Simulation summary

Formula & Space group & Case & Theory & Remark & Volume [Å³/atom] & observed \\
\hline
Zr₃Tc₂Al & P4/mmm & - & r²SCAN & - & 18 & - \\
CsRbLi2SnO4 & P-1 & - & GGA-PBEsol & - & 17 & - \\
Cs₂AlVTe₄ & C2 & - & HSE & - & 43 & - \\
lead titanate & R-3c & - & GGA-PBEsol & - & 12 & PbTiO3 (P4mm): volume = 12.67 Å³/atom (158 K, diffraction) \\
MgCoGe & P4/nmm & - & PET-OMAD-S (machine-learned potential) & - & 15 & - \\
Pm₂TbHoN₄ & P2/m & - & r²SCAN & - & 16 & - \\
K2NiF4-type Rb2ZnF4 & I4/mmm & - & r²SCAN & - & 17 & - \\
cesium dihydrogen phosphate & P2₁/m & r2SCAN-optimized structure & AFQMC & in a supercell of 16 atoms, carried to the infinite crystal by the RPA & 14 & volume = 14.67 Å³/atom (diffraction) \\
BaRh₂Ga₅ & C2/m & - & MACE-MPA-0 (machine-learned potential) & - & 20 & - \\
C10H15CuN3O4 & P-1 & - & r²SCAN+rVV10 & - & 9 & - \\
Fe3Te2 & Ibam & - & r²SCAN+rVV10 & - & 21 & - \\
bismuth titanate & C2/m & - & r²SCAN & - & 13 & Bi4Ti3O12 (Fmmm): volume = 12.97 Å³/atom (diffraction) \\